Calculations on Mn3Fe2Co2 in R3m (-0.5% biaxial strain in the (0001) plane) with HSE06 hybrid DFT yield a cell volume per atom of 9.9 Å^3/atom. Calculations on C9H10F6O5 in #4 with r2SCAN+rVV10 yield a cell volume per atom of 9.6 Å^3/atom. Calculations on I2AsF6 in #12 with r2SCAN+rVV10 yield a cell volume per atom of 18.9 Å^3/atom. As measured, it has a volume of 19.58 Å³/atom (diffraction). With r2SCAN meta-GGA, we obtain for intermetallic CaAgZn3 in #107 a cell volume per atom of 19.4 Å^3/atom. Calculations on ZrSnO4 in C2/m with r2SCAN meta-GGA yield a cell volume per atom of 14.5 Å^3/atom. Calculations on 2H-tungsten(IV) sulfide in #194 with r2SCAN+rVV10 yield a cell volume per atom of 18.1 Å^3/atom. Measurements on it find a volume of 17.68 Å³/atom (diffraction). With r2SCAN meta-GGA, we obtain for Ir3SbO8 in Immm a cell volume per atom of 11.0 Å^3/atom. With r2SCAN meta-GGA, we obtain for Zr2MnB6 (zirconium manganese boride) in #55 a cell volume per atom of 9.4 Å^3/atom. With r2SCAN+rVV10, we obtain for C16H18S2 in P-1 a cell volume per atom of 9.2 Å^3/atom. Calculations on β-molybdenum(IV) telluride with vdW-DF3-opt2 yield a cell volume per atom of 25.4 Å^3/atom. Experimentally, MoTe2 (P63/mmc) has a volume of 24.96 Å³/atom (diffraction). With EAM (force field), we obtain for Ta5Mo4Co in P4/mmm a cell volume per atom of 16.3 Å^3/atom. Calculations on Pd3Pt3Zn in P63/m with r2SCAN meta-GGA yield a cell volume per atom of 14.9 Å^3/atom.